DFT results

## Cs2 Mn3 Se4 (Ibam)
DFT (r2SCAN) results
paramagnetic Curie temperature θ_p: -1300 K

## Br1 Ga1 S1 (C2/m)
DD-PBE0 results
calculated minimum direct energy gap: 4.294 eV

## CdI2-type vanadium ditelluride, under uniaxial strain of +1% in the [0001] direction
TM results
net magnetization: 0.4 μ_B/atom

## TlNaCdSnS4 (I-4)
MS0 results
average volume per atom: 27 Å³ per atom

## CeAm2O6 (P-3m1)
DFT (r2SCAN) results
imaginary part of the interband dielectric function at 0.5 eV: 9.6
imaginary part of the interband dielectric function at 0.75 eV: 8.0
imaginary part of the interband dielectric function at 1 eV: 2.1
imaginary part of the interband dielectric function at 1.25 eV: 4.9
imaginary part of the interband dielectric function at 1.5 eV: 5.7
imaginary part of the interband dielectric function at 2 eV: 1.2

## As1 Ca8 I4 P3 (R-3m), oxygen replacing phosphorus (O(P)), Δμ at the growth limit of lowest defect ΔH_f
r²SCAN+rVV10 with HSE06 band edges results
remark: further charges may be stable
defect formation energy E^f for a mid-gap Fermi level: 0.80 eV

## Tl2AgCaBr5 (Cmc21)
r²SCAN shifted to the HSE06 gap with spin–orbit coupling results
long-wavelength index of refraction: 2.09
high-frequency dielectric constant: 4.36
real part of the complex refractive index at 589 nm: 2.18
static electronic birefringence: 0.029
double refraction for 589 nm light: 0.037
reciprocal dispersive power: 16

## Co1 O1 P1 (P2_13)
PET-OMAD-S (machine-learned potential) results
K_0: 193 GPa

## Cd4 Mg1 O5 (I-4)
r²SCAN shifted to the HSE06 gap results
calculated optical absorption onset relative to E_g: 0.01 eV
direct-transition absorption onset at α = 10 × 10⁴ cm⁻¹: 2.23 eV
direct absorption coefficient at 589 nm: 9.2 per μm
limiting efficiency of a 0.5-micrometre-thick solar cell based on the direct absorption spectrum: 29.7 %

## As1 Be1 Na1 (P6_3/mmc)
DFT (r2SCAN) results
static relative permittivity: 11

## B1 C1 La2 (C2/m)
DFT (r2SCAN) results
signed distance to the hull of all other phases (positive above): 24 meV atom⁻¹
D(E_F): 0.60 per eV per atom

## C19H14O3 (P-1)
r²SCAN+rVV10 results
calculated E_gap: 2.5 eV

## Ba1 Ge1 Mg2 (P4/nmm)
DFT (r2SCAN) results
imaginary part of the interband dielectric function at 0.5 eV: 13
imaginary part of the interband dielectric function at 0.75 eV: 18
imaginary part of the interband dielectric function at 1 eV: 11
imaginary part of the interband dielectric function at 1.25 eV: 13
imaginary part of the interband dielectric function at 1.5 eV: 17
imaginary part of the interband dielectric function at 2 eV: 22

## rutile tin dioxide (P4_2/mnm)
MACE-MPA-0 (machine-learned potential) results
remark: without LO-TO splitting
highest-frequency Γ mode without LO–TO splitting: 706 cm⁻¹
experiment: highest zone-centre phonon 781 cm⁻¹ (Raman)

## Co1 Ni1 Pd1 Sn4 (P1)
DFT (r2SCAN) results
mean density of states in a window of roughly ±0.4 eV centred on E_F: 0.495 states/eV per atom
mixing energy relative to PdNi2Sn4 and PdCo2Sn4 in the C2/m structure: -0.864 meV atom⁻¹

## ZrSi2O6 (Cm), on the lattice of ZrTi2O6
HSE06+BSE results
exciton binding energy (lowest direct state): 0.661 eV
energy of the first bright exciton: 4.156 eV
index of refraction n at a wavelength of 589 nm accounting for electron-hole attraction: 2.119

## Mg1 Te2 Zn1 (P-4m2), missing tellurium atom (v(Te))
r²SCAN+rVV10 with HSE06 band edges results
remark: further charges may be stable
(2+/0) CTL above the VBM: 1.16 eV
(2+/0) CTL below the CBM: 1.38 eV
(0/2-) CTL above the VBM: 2.14 eV
(0/2-) CTL below the CBM: 0.41 eV

## IGZO (P2/m), nitrogen–tin defect pair (N(O)–Sn(Ga)), ordered arrangement of the alloy atoms
hybrid DFT (HSE06) results
remark: the host may rearrange around N_O–Sn_Ga(+3)
defect magnetic moment μ in the q = +3 state: 1 μB

## N2 Np1 Te1 Zr1 (P2_1/m)
hybrid DFT (HSE06) results
calculated E_gap: 1.5 eV

## Pm6HgS4 (Cmcm)
r²SCAN+rVV10 results
remark: 4f moments left out; the magnetic order is undecided
largest atom-resolved magnetic moment: 0.07 μB
μ_0M_s: 0.03 T
absolute value of the spin polarization at E_F: 1 %

## F2 Ge2 O1 (C2/m), holes in the valence band
HSE06 with spin–orbit coupling results
Seebeck coefficient α for a doping density of 1e+18/cm³ at 900 K: 762 uV/K
Seebeck coefficient α for a doping density of 1e+19/cm³ at 900 K: 564 uV/K
Seebeck coefficient α for a doping density of 1e+20/cm³ at 900 K: 366 uV/K
Seebeck coefficient α for a doping density of 1e+21/cm³ at 900 K: 172 uV/K

## B1 Cs2 Na1 P2 (C2/m)
r²SCAN+rVV10 results
ΔE_f: -0.6 eV atom⁻¹

## RbAuO2 (Cmcm)
DFT (r2SCAN) results
V_zz at the Rb nucleus: -1.25 ×10²¹ V/m²
rubidium electric field gradient (EFG) asymmetry parameter: 0.89
magnitude of the Rb quadrupole coupling constant: 4.03 MHz
highest-frequency Rb NQR line: 2.27 MHz
V_zz at the O nucleus: -14.3 ×10²¹ V/m²
oxygen electric field gradient (EFG) asymmetry parameter: 0.35

## Ba1 Cd2 (Imma), lanthanum replacing barium (La(Ba)), 1/8 substitution
DFT (r2SCAN) results
lattice parameter along the a axis: 5.227 Å
lattice constant b: 8.365 Å
c lattice constant: 8.572 Å
mean dopant–neighbour distance over the 16 closest atoms: 3.775 Å
lattice volume change on a per-atom basis: -1.881 %

## Mg2NiCr3S8 (R-3m)
DFT (r2SCAN) results
average frequency weighted by the Mg partial VDOS: 262 cm⁻¹
average frequency weighted by the Ni partial VDOS: 204 cm⁻¹
average frequency weighted by the Cr partial VDOS: 235 cm⁻¹
average frequency weighted by the S partial VDOS: 254 cm⁻¹

## HfO2(001) [Pbca]/cubic SrO(100) interface, coincidence cell 2
r²SCAN+rVV10 with HSE06 band edges results
valence band discontinuity ΔE_v (positive if higher in HfO2): -1.24 eV
conduction band discontinuity ΔE_c (positive if higher in HfO2): -0.00718 eV

## K4 O10 U3 (Cmmm)
r²SCAN+U results
μ_0M_s: 0.041 T

## Mo1 Rh1 Si1 (Pnma)
DFT (r2SCAN) results
remark: the magnetic order is undecided
largest atom-resolved magnetic moment: 0.55 μB
μ_0M_s: 0.00 T
absolute value of the spin polarization at E_F: 0.00 %
energy change from FM to the most stable non-FM ordering: -9 meV per magnetic atom

## hexagonal BaTiS3 (P63/mmc)
DFT (r2SCAN) results
remark: elastically unstable
second-order elastic constant C11: 88.8 GPa
second-order elastic constant C12: 33.2 GPa
second-order elastic constant C13: 17.9 GPa
second-order elastic constant C33: 130 GPa
second-order elastic constant C44: -4.9 GPa

## Ba1 F6 Hg2 (P-31m)
hybrid DFT (HSE06) results
calculated minimum direct band gap: 4.41 eV
calculated SOC-corrected band gap: 4.03 eV
calculated smallest direct gap including spin–orbit coupling (SOC): 4.23 eV

## AlSe (P63mc)
r²SCAN+rVV10 results
monolayer thickness between outermost atomic centers: 4.87 Å
single-layer strain on separation from the parent crystal: 0.0 %
interlayer d-spacing of the bulk: 8.23 Å
shortest interlayer contact: 3.99 Å

## Cd3 Hg1 Te4 (I-42m)
PET-OMAD-S (machine-learned potential) results
elastic stiffness constant C44: 18.26 GPa
Poisson's ratio (Hill): 0.359
polycrystalline longitudinal sound velocity: 2.991 km s⁻¹
speed of sound (shear waves, polycrystal): 1.401 km s⁻¹
θ_D from elastic constants: 144.5 K